Computed values

[r²SCAN+rVV10] ScKS₂ in R-3m: volume = 22.7 A^3/atom [lab value: volume = 22.76 Å³/atom (292 K, diffraction)]
[revTPSS] PtHfSi in F-43m: volume = 18.3 A^3/atom [lab value: PtHfSi (Pnma): volume = 15.91 Å³/atom (diffraction)]
[PBEsol] CsCl-type Mg₀.₅Hg₀.₅: volume = 20.3 A^3/atom [lab value: volume = 20.35 Å³/atom (diffraction)]
[r2SCAN] Pd₂ULi₂ in I4/mmm: volume = 17.3 A^3/atom
[r2SCAN] Nb₂IrCuO₈ in Imm2: volume = 11.1 A^3/atom
[r2SCAN] InLiRb₂F₆ in Fm-3m: volume = 14.7 A^3/atom
[PBEsol] Sn₂NiCo in P4/mmm: volume = 15.2 A^3/atom
[MACE-MPA-0 (machine-learned potential)] GeC in R-3m, -1.2% equibiaxial strain in (0001): volume = 12.6 A^3/atom
[r²SCAN+rVV10] Na2PdBr6 in C2/m: volume = 28.6 A^3/atom
[r2SCAN] KMn2CuP2 in I4/mmm: volume = 20.6 A^3/atom
[PET-OMAD-S (machine-learned potential)] delafossite CuInO2 in R-3m: volume = 13.7 A^3/atom [lab value: volume = 13.60 Å³/atom (diffraction)]
[rev-vdW-DF2] GeCl₂ in Pbcn: volume = 27.8 A^3/atom
[PBE] GaAuSc in P6₃mc: volume = 18.7 A^3/atom
[r2SCAN] Ga₃Pd₂ in P-3m1: volume = 16.2 A^3/atom
[r²SCAN+rVV10] ordered PdSe₁.₅S₀.₅ in P-3m1: volume = 19.3 A^3/atom
[r2SCAN] AlPbF₇ in Imma: volume = 15.2 A^3/atom
[rev-vdW-DF2] Sn2Ge2Te3Se in Pm: volume = 29.0 A^3/atom
[PBE] zinc-blende ZnO, +1.2% equibiaxial strain in (001): volume = 12.4 A^3/atom [lab value: unstrained ZnO (P63mc): volume = 11.90 Å³/atom (298 K, diffraction)]
[PET-OMAD-S (machine-learned potential)] chalcopyrite AlCuSe₂: volume = 21.3 A^3/atom [lab value: volume = 21.54 Å³/atom (diffraction)]
[r²SCAN+rVV10] Pb₂Th₆C in I4/mmm: volume = 27.9 A^3/atom
[r2SCAN] TlPd₃Ra₂ in Cm: volume = 28.8 A^3/atom
[r2SCAN] MoGeSi in Fdd2: volume = 14.2 A^3/atom
[r²SCAN+D4] SbNS₂F₆ in C2/m: volume = 17.5 A^3/atom
[r2SCAN] NaVO3 in C2/m: volume = 15.3 A^3/atom [lab value: NaVO3 (Cc): volume = 13.74 Å³/atom (diffraction)]
[r²SCAN+rVV10] LaYBr6 in R3: volume = 36.7 A^3/atom
[r2SCAN] Au₂Ta in P6/mmm: volume = 17.1 A^3/atom
[r²SCAN+rVV10] K3LuI6 in C2: volume = 44.9 A^3/atom
[PET-OMAD-S (machine-learned potential)] ZnMgSeTe in R3m: volume = 21.8 A^3/atom
[r2SCAN] In₈NiZr₂ in P4/mmm, spin-unpolarized: volume = 21.5 A^3/atom
[r2SCAN] U₂TlO₆ in Cmme: volume = 17.2 A^3/atom
[MACE-MPA-0 (machine-learned potential)] hexagonal ZrP in P6₃/mmc: volume = 18.6 A^3/atom [lab value: ZrP (Fm-3m): volume = 18.30 Å³/atom (diffraction)]
[r2SCAN] KTl(CN)4 in I41/a: volume = 20.7 A^3/atom [lab value: volume = 21.34 Å³/atom (295 K, diffraction)]